Within r2SCAN, Fe2Sn4Y3 (P-1) is found to have a bulk elastic modulus of 74 GPa.
Within r²SCAN+rVV10, AgCdAlTe3 (C2221) is found to have a bulk elastic modulus of 47 GPa.
beta-cuprous thiocyanate (P6_3mc) was studied in r2SCAN (remark: signs depend on the cell's orientation), where its ionic part of the EO coefficient r33 equals -0.91 pm/V, its ionic part of the EO coefficient r13 equals 0.29 pm/V and its ionic part of the EO coefficient r51 equals -0.15 pm/V.
AsCaPPd2 (I4mm) was studied in r2SCAN, where its (ρλ)_max (worst transport axis) equals 16.8 ×10⁻¹⁶ Ω m².
CdMg2OS2 (Cm) was studied in r2SCAN, where its volumetric mass density equals 3.446 g cm⁻³, its nearest-neighbor distance averaged over all atoms equals 2.229 Å, its a equals 19.86 Å, its b-axis length equals 3.766 Å, its c-axis lattice parameter equals 6.577 Å and its β (conventional cell) equals 109.1 degrees.
Tl2SnTeSe5 (Cmc21) was studied in r²SCAN+rVV10, where its cohesive energy per atom equals 3.01 eV/atom, its volumetric mass density equals 6.69 g cm⁻³ and its energy of formation including the spin-orbit interaction equals -0.290 eV/atom.
Within HSE06, Al2PSb (Pmc21) is found to have a cell volume per atom of 24.6 Å³ per atom.
Within LDA, TiS2 (titanium disulphide) (P4_2/mnm) is found to have a cell volume per atom of 18.4 Å³ per atom. Experimentally, TiS2 (C2/m) has a volume of 39.12 Å³/atom (diffraction).
Ni4ZnZr (F-43m) was studied in r2SCAN, where its median phonon energy weighted by contribution to the resistivity at 77 K equals 13 meV.
GeRh3Zn2 (Cmmm) was studied in r2SCAN, where its g(EF) equals 0.23 per eV per atom.
BaGa9Ni2 (P6/mmm) was studied in r2SCAN, where its electric field gradient Vzz at Ba equals 1.08 ×10²¹ V/m², its η of the EFG at Ba equals 0.00, its size of the Ba NMR quadrupolar coupling CQ equals 6.18 MHz, its max. NQR freq. (Ba) equals 3.09 MHz, its electric field gradient Vzz at Ni equals -1.33 ×10²¹ V/m² and its η of the EFG at Ni equals 0.00.
F6InTl3 (Fm-3m) was studied in r2SCAN, where its occupation n_6s per Tl atom equals 1.8, its band center ε_6s − E_VBM of occupied Tl states equals -3.39 eV, its occupation n_6p per Tl atom equals 0.4, its band center ε_6p − E_VBM of occupied Tl states equals -3.79 eV, its occupation n_5s per In atom equals 0.4 and its band center ε_5s − E_VBM of occupied In states equals -5.89 eV.
a-Si0.26C0.61N0.13 (2.732 g/cm3) was studied in r²SCAN+rVV10 (remark: a learned potential made the glass; this method failed its lab check; its conductivities tend to be low), where its κAF at 300 K equals 1.36 W/mK and its thermal diffusivity κ/(ρc) at 300 K equals 0.677 mm²/s.
Within r2SCAN, Bi2BrO4Pr (P4/mmm) (at 600 K) is found to have a frequency ω at which the normalized cumulative κL of 100 nm grains reaches 50% of 62 cm⁻¹ and a frequency ω at which the normalized cumulative κL of 100 nm grains reaches 90% of 322 cm⁻¹.
AuCaInMg (C2/m) was studied in r2SCAN, where its imaginary part of the interband dielectric function at 0.5 eV equals 62, its imaginary part of the interband dielectric function at 0.75 eV equals 43, its imaginary part of the interband dielectric function at 1 eV equals 37, its imaginary part of the interband dielectric function at 1.25 eV equals 25, its imaginary part of the interband dielectric function at 1.5 eV equals 22 and its imaginary part of the interband dielectric function at 2 eV equals 20.
AgS2Sc (C2/m) was studied in HSE06, where its calculated direct band gap equals 2.41 eV and its calculated SOC-corrected band gap equals 2.01 eV.
As2CaGeO8 (C2/m) was studied in AM05, where its cell volume per atom equals 12.6 Å³ per atom.
Ga2InPt9 (P4/mmm) was studied in r2SCAN, where its total DOS at the Fermi energy calculated with SOC equals 0.64 per eV per atom.
amorphous Ni66W34 was studied in r2SCAN (remark: a learned potential made the glass), where its gravimetric density equals 13.574 g cm⁻³ and its energy of formation equals 0.152 eV/atom.
CrRuTiZr (P4mm) was studied in r2SCAN, where its lowest Γ-point phonon frequency excluding acoustic modes (imaginary reported as negative) equals 137.6 cm⁻¹.
Within r2SCAN, DyFe2Co3 (P63mc) is found to have a volumetric mass density of 9.01 g cm⁻³, an energy above the convex hull of competing phases of 155 meV per atom and a DOS at the Fermi level of 0.79 per eV per atom.
Within HSE06, Mg2RaS2Se (Immm) is found to have an average bond length from Se to its 2 closest atoms of 2.607 Å.
Free holes in Cu4Se4Ti (I-42m) was studied in HSE06 + spin-orbit coupling, where its maximum S²σ/τ at 300 K equals 16 ×10¹⁰ W/(m K² s), its maximum S²σ/τ at 600 K equals 41 ×10¹⁰ W/(m K² s) and its maximum S²σ/τ at 900 K equals 56 ×10¹⁰ W/(m K² s).
NiMnS3 (R-3) was studied in r2SCAN, where its magnetic polarization J equals 0.15 T and its spin polarization at the Fermi level equals 10 %.